Computed values

Within r2SCAN, YAgPd6O8 [Pm-3] is found to have a C11 of 282 GPa, a C12 of 140 GPa and a C44 of 38.0 GPa.
Within r2SCAN, Y3Ni [Cmcm] is found to have a heat of formation of -0.2 eV/atom.
AlB2-type ScB2(10-12) surface was studied in r2SCAN, where its vacuum work function equals 3.9 eV. In the lab, ScB2 (P6/mmm) shows a work function of 2.9 eV (Richardson constant 4.6, thermionic emission).
Within r2SCAN, the NbSi2/AlN(0001) contact is found to have a specific interfacial energy of 2.80 J/m2.
Within r2SCAN+rVV10, Tl2MnGeTe4 [I-42m] is found to have an electron effective mass mn* (density of states) of 0.54 m0, a conduction band effective density of states Nc at 300 K of 1e+19 cm⁻³, an energy offset of the next same-spin conduction band of 0.61 eV, a hole effective mass mh* of 0.55 m0, a valence-band density-of-states effective mass of 0.77 m0 and a hole effective density of states (Nv) at 300 K of 1.7e+19 cm⁻³.
Within r2SCAN, Ca2Ru3CuGe4 [P-4m2] is found to have a G of 47.3 GPa, a Young's modulus (Y) of 123 GPa, a Poisson ratio (ν) of 0.30, a volumetric mass density of 6.85 g/cc and a K of 102 GPa.
44.9In2O3·36.2ZnO·18.8SiO2 glass was studied in r2SCAN+rVV10 (remark: a learned potential made the glass; this method failed its lab check; its conductivities tend to be low), where its Allen-Feldman thermal conductivity at 300 K equals 0.707 W m-1 K-1 and its thermal diffusivity coefficient at 300 K equals 0.290 mm²/s.
A Mg substitutional on Y (MgY) in rhombohedral YOF was studied in r2SCAN with HSE06 band edges, where its double donor level (+2/+1) above Ev equals 0.75 eV, its double donor level (+2/+1) below Ec equals 5.89 eV, its transition level (+1/-1) above Ev equals 1.55 eV and its transition level (+1/-1) below Ec equals 5.10 eV.
PtHfTeSe6 [P2/m] was studied in r2SCAN+rVV10, where its heat of formation equals -0.6 eV/atom.
KYS2 [R-3m] was studied in r2SCAN+rVV10 (remark: without LO-TO splitting), where its highest phonon wavenumber at q = 0 (without LO–TO splitting) equals 277 cm⁻¹.
gamma-CsPbI3 [Pnma] (-0.75% biaxial strain parallel to (001)) was studied in SevenNet-0 (machine-learned potential), where its V/N equals 49 Å3/atom. In experiments on unstrained CsPbI3 (Pnma), the volume is 44.51 Å³/atom (295 K, diffraction).
Ti2W3As4 [Cm] was studied in r2SCAN, where its average partial charge on titanium by Bader partitioning equals 1.25 e, its average partial charge on tungsten by Bader partitioning equals 0.37 e and its average partial charge on arsenic by Bader partitioning equals -0.90 e.
Within r2SCAN+rVV10 with HSE06 band edges, an Au-site vacancy (VAu) in Au2O(SeO3)2 [Pba2] (remark: further charges may be stable) is found to have a transition level (+1/-1) above Ev of 1.30 eV, a transition level (+1/-1) below Ec of 1.70 eV, a double acceptor level (-1/-2) above Ev of 2.37 eV and a double acceptor level (-1/-2) below Ec of 0.63 eV.
Within r2SCAN, MgAl2Se4(101) surface [Pm] (remark: perhaps lowered by a distortion) is found to have a surface energy per unit area of 0.3 J/m2.
Within r2SCAN, the Pt3Si/AlGaN2(0001) contact is found to have a specific interfacial energy of 1.14 J/m2.
Within r2SCAN, GdCo3B2 [P6/mmm] is found to have a percent a-axis strain at 1% volumetric strain of 0.32 and a per cent change in c-axis length for a unit-cell volume change of 1 per cent of 0.37.
InAl3N2As2 [P3m1] was studied in PBEsol, where its elastic modulus C33 equals 194.5 GPa, its elastic modulus C44 equals 34.82 GPa, its νH equals 0.331, its empirically estimated Vickers hardness equals 5.629 GPa, its isotropic aggregate VP equals 5.766 km/s and its transverse acoustic velocity vT in polycrystalline form equals 2.896 km/s.
The 193Ir Mössbauer spectrum of La2MgIr2Al [Ibam] was studied in r2SCAN, where its isomeric shift of iridium referred to Ir metal equals 1.97 mm/s.
Within r2SCAN+rVV10, Ni2WSe4 [I-42m] is found to have an average partial charge on nickel by Bader partitioning of 0.34 e, an average partial charge on tungsten by Bader partitioning of 1.27 e and an average partial charge on selenium by Bader partitioning of -0.49 e.
Within r2SCAN+rVV10, AgCuIn2Te4 [I-42m] (temperature: 300 K) is found to have a frequency ω at which the normalized cumulative κL reaches 50% of 23 cm⁻¹ and a frequency ω at which the normalized cumulative κL reaches 90% of 62 cm⁻¹.
YCrO3(001) surface [Pnma] (terminated by 2 O, with O beneath, from the bulk band edges) was studied in r2SCAN+U, where its surface ionisation energy equals 5.2 eV.
Within r2SCAN, CsTlZnF4 [P21/m] is found to have a mean Bader atomic volume of cesium of 34.5 Å³, a mean Bader atomic volume of thallium of 27.8 Å³, a mean Bader atomic volume of zinc of 11.0 Å³ and a mean Bader atomic volume of fluorine of 16.7 Å³.
Within r2SCAN+rVV10, the (10-11) surface of Rb3Sc2Cl9 [R-3c] (ending in Cl (out of RbCl3) over RbCl2 (out of RbCl3), Sc, Cl, RbCl, Cl, Sc, RbCl3, RbCl3 and Sc, from the bulk band edges) is found to have a surface EA of 3.5 eV.
CoAs2Te2O10 [P-1] was studied in r2SCAN+U, where its magnitude of e²qQ/h at the As site equals 38.7 MHz, its position of the highest-frequency peak in the arsenic NQR spectrum equals 20.1 MHz, its electric field gradient Vzz at Te equals -48.3 ×10²¹ V/m² and its EFG asymmetry parameter η at the Te site equals 0.31.